## rhombohedral KOCN [R3m, no. 160]
r2SCAN results
mass per unit volume: 1.70 g/cm^3
cohesive energy: 5.10 eV per atom

## Y5Pb3 [P63/mcm]
r2SCAN results
total magnetic moment per atom: 0.05 μB per atom

## rhombohedral La₃PtTeI₂ [R3m, no. 160]
optB86b-vdW results
interlayer sliding barrier: 1.39 meV/Å^2
sliding energy barrier (higher value if there are two interlayer gaps): 1.39 meV/Å^2

## monoclinic SbGaSe₂Te [C2/m, no. 12], free-standing 2D crystal, 1 layer
PBE+D3(BJ) results
remark: doubtful: the cells may differ in a second way, such as a distortion that only some of them made, so their differences needn't come from the stated change
energy of cleavage: 0.41 J m⁻²

## hexagonal Nb₂NH [P6₃/mmc, no. 194]
r2SCAN results
total magnetic moment per atom: 0.00 μB per atom

## TlBiSeI2 [P21/m]
rev-vdW-DF2 results
formation energy: -0.48 eV per atom

## beta-cristobalite SiO₂ [I4̄2d, no. 122], +2.25% biaxial strain in the (001) plane
PBEsol results
B_0: 22 GPa
measured: unstrained SiO2 (amorphous, fused silica): bulk modulus 37 GPa (approximate value)

## SnBrF [Ama2]
G0W0 with spin-orbit coupling results
theoretical band gap E_g: 4.61 eV

## monoclinic LiCaBiSe₃ [Cm, no. 8]
r²SCAN+rVV10 results
total magnetic moment per atom: 0.00 μB per atom

## sinoite (Si₂N₂O), at 1.5 GPa
PBEsol results
lowest zone-center optical phonon frequency (negative if imaginary): 184.9 cm-1
average lattice thermal conductivity at 300 K: 76.36 W m⁻¹ K⁻¹
isotopically pure lattice thermal conductivity κ_pure at 300 K, averaged over x, y and z: 77.50 W m⁻¹ K⁻¹

## rhombohedral ordered Mg₀.₅Zn₀.₅Se [R3̄m, no. 166], +1% biaxial strain in the (0001) plane
PBE results
elastic strain energy: 1.569 meV per atom
average in-plane normal stress (+ tensile, − compressive): 1.323 GPa

## γ-CuBr [F-43m]
r²SCAN+D4 results
mass per unit volume: 5.35 g/cm^3
measured: density 5.1 g/cm³

## calcite-type GaBO3 [R-3c]
PBEsol results
volume: 8.6 Å³ per atom
measured: volume 8.53 Å³/atom (100 K, diffraction)

## trigonal SrCaZn₂Pb₂ [P3m1, no. 156]
r2SCAN results
mass per unit volume: 7.04 g/cm^3
energy above the convex hull of competing phases: 12 meV per atom
cohesive energy: 2.57 eV per atom
D(E_F): 0.11 per eV per atom

## (H3O)HPCl3 [P1]
r²SCAN+D4 results
mass per unit volume: 1.65 g/cm^3
energy above the convex hull of competing phases: 68 meV per atom

## HfPtSi [F-43m]
HSE06@PBE results
theoretical band gap E_g: 1.58 eV